r2SCAN+U predicts that Ba2Fe4Cr2O11 in R-3c has a largest atomic moment of 3.68 μB, a magnetisation of 0.00 T and a lead of parallel spins over the best other order of -236 meV per magnetic atom.
r2SCAN+U predicts that CaCrO3 in Pnma has a largest atomic moment of 1.63 μB, a magnetisation of 0.00 T and a lead of parallel spins over the best other order of -27 meV per magnetic atom. Experimentally, CaCrO3 (Pnma) has an ordered moment of 1.2 μB (perovskite, for Cr, quoted experimental value).
r²SCAN gives CaV2O5 in C2/c, No. 15 a largest atomic moment of 1.30 μB, a magnetisation of 0.24 T, a size of the spin polarisation at Fermi level of 100 % and a lead of parallel spins over the best other order of 15 meV per magnetic atom.
r2SCAN+rVV10 predicts that Ti2Cu in I4/mcm, No. 140 has a largest atomic moment of 0.54 μB, a magnetisation of 0.00 T, a size of the spin polarisation at Fermi level of 0.0 % and a lead of parallel spins over the best other order of -15 meV per magnetic atom.
r²SCAN predicts that CeNiPd6 in Fm-3m, No. 225 has a largest atomic moment of 1.11 μB, a magnetisation of 0.00 T, a size of the spin polarisation at Fermi level of 0.0 % and a lead of parallel spins over the best other order of -79 meV per magnetic atom.
r2SCAN+rVV10 gives CoMnSe2 in P-3m1, No. 164 a largest atomic moment of 4.24 μB, a magnetisation of 0.32 T and a lead of parallel spins over the best other order of -23 meV per magnetic atom.
r²SCAN predicts that Na2MnTeO6 in P21/c, No. 14 has a largest atomic moment of 2.51 μB, a magnetisation of 0.34 T and a lead of parallel spins over the best other order of 5 meV per magnetic atom.
GGA-PBE gives CaMg2NiO4 in P4/mmm, No. 123 a largest atomic moment of 1.38 μB, a magnetisation of 0.00 T and a lead of parallel spins over the best other order of -278 meV per magnetic atom.
r²SCAN gives Ba4Ir5Cd in Pmmm, No. 47 a largest atomic moment of 0.41 μB, a magnetisation of 0.03 T and a size of the spin polarisation at Fermi level of 22 %.
r2SCAN+U predicts that Cd(VO)2(PO4)2 in P21/c (remark: the magnetic order is undecided) has a largest atomic moment of 0.73 μB and a magnetisation of 0.13 T.
r²SCAN gives ScMnCo4 in P63mc, No. 186 a largest atomic moment of 3.83 μB, a magnetisation of 1.52 T, a size of the spin polarisation at Fermi level of 67 % and a lead of parallel spins over the best other order of 142 meV per magnetic atom.
r²SCAN predicts that Fe3NiAs2 in P4mm, No. 99 has a largest atomic moment of 2.93 μB, a magnetisation of 0.00 T, a size of the spin polarisation at Fermi level of 0.0 % and a lead of parallel spins over the best other order of -10.9 meV per magnetic atom.
r2SCAN+U predicts that CrRuO4 in P2/c, No. 13 has a largest atomic moment of 2.25 μB, a magnetisation of 0.00 T and a lead of parallel spins over the best other order of -221 meV per magnetic atom.
r²SCAN gives LaCrSe3 in Pnma, No. 62 a largest atomic moment of 2.94 μB, a magnetisation of 0.00 T and a lead of parallel spins over the best other order of -2 meV per magnetic atom.
r2SCAN+U+rVV10 gives Tl2VBr5 in Cmcm a largest atomic moment of 1.86 μB, a magnetisation of 0.00 T and a lead of parallel spins over the best other order of -1 meV per magnetic atom.
r²SCAN predicts that LiYMn2Si2 in P4mm, No. 99 has a largest atomic moment of 3.55 μB, a magnetisation of 0.00 T, a size of the spin polarisation at Fermi level of 0.0 % and a lead of parallel spins over the best other order of -214 meV per magnetic atom.